{"compound": "BaHfN2", "space_group": "P4/nmm", "method": "PET-OMat-S (machine-learned potential)", "formation enthalpy [eV per atom]": -1.40}
{"compound": "CaTi2O4", "space_group": "Cmcm", "method": "r2SCAN+DMFT at 600 K with no U on the anions, paramagnetic", "DMFT energy of the lowest plasmon for the most conductive or the average polarisation [eV]": 1.91}
{"compound": "CuPuZrS4", "space_group": "Imma", "method": "r2SCAN meta-GGA", "principal component of the electric field gradient at the copper site [×10²¹ V/m²]": -0.60, "asymmetry parameter η of the Cu EFG tensor": 0.98, "magnitude of e²qQ/h at the Cu site [MHz]": 3.20, "highest ν_NQR(Cu) [MHz]": 1.84, "principal component of the electric field gradient at the zirconium site [×10²¹ V/m²]": -3.87, "asymmetry parameter η of the Zr EFG tensor": 0.73}
{"compound": "Ni8Rh2Zn", "space_group": "C2/m", "method": "r2SCAN meta-GGA", "C46 [GPa]": 3.0}
{"compound": "NiCuZnGa", "space_group": "P4mm", "method": "r2SCAN meta-GGA", "DOS at the Fermi level [per eV per atom]": 0.33}
{"compound": "potassium tetrabromoindate", "space_group": "Pnna", "system": "Sn atom occupying an In lattice site", "method": "r2SCAN+rVV10 with HSE06 band edges", "number of unpaired electrons in the +1 charge state": 0.00, "number of unpaired electrons in the 0 charge state": 1, "number of unpaired electrons in the -1 charge state": 0.00}
{"compound": "rock-salt ZnTe", "space_group": "Fm-3m", "method": "DFT (PBEsol)", "V/N [Å³/atom]": 22.7, "lab value": "ZnTe (F-43m): volume = 28.22 Å³/atom (diffraction)"}
{"compound": "K3BiZn2O6", "space_group": "C2/m", "method": "r2SCAN shifted to the HSE06 gap", "refractive index n (λ → ∞)": 1.94, "ε_inf": 3.75, "n at 589 nm": 1.99, "Δn(λ → ∞)": 0.100, "birefringence at 589 nm": 0.114, "Abbe number V_d": 22}
{"compound": "Mg2TaN3", "space_group": "Cmc21", "method": "Boltzmann equation in r2SCAN", "r2SCAN BTE coherent share of κ_lat at room temperature [%]": 0.45, "ratio of maximum to minimum directional lattice thermal conductivity at room temperature from the Boltzmann transport equation with the r2SCAN functional": 1.20, "300 K lattice thermal conductivity (LTC) in the lowest-κ direction from r2SCAN Boltzmann transport calculations [W/(m·K)]": 31.37, "mean fractional phonon linewidth ⟨Γ/ω⟩ at room temperature from r²SCAN [%]": 0.6, "orientation-averaged phonon thermal conductivity at room temperature from r²SCAN Boltzmann transport calculations [W/(m·K)]": 33.75}
{"compound": "Tl4OBr2", "space_group": "P21/m", "method": "r2SCAN+rVV10", "average Bader volume of Tl [Å3]": 30.4, "average Bader volume of O [Å3]": 15.0, "average Bader volume of Br [Å3]": 35.1}
{"compound": "Cs3MnCl5", "space_group": "I4/mcm", "system": "(301) surface", "method": "r2SCAN+U+rVV10", "E_surf [J m⁻²]": 0.27}
{"compound": "MgNi2GeO5", "space_group": "Imma", "method": "r2SCAN+U", "maximum magnetic moment on an individual atom [μB]": 1.68, "net magnetization [T]": 0.13, "energy advantage of parallel spin alignment over the best alternative arrangement [meV per magnetic atom]": -52}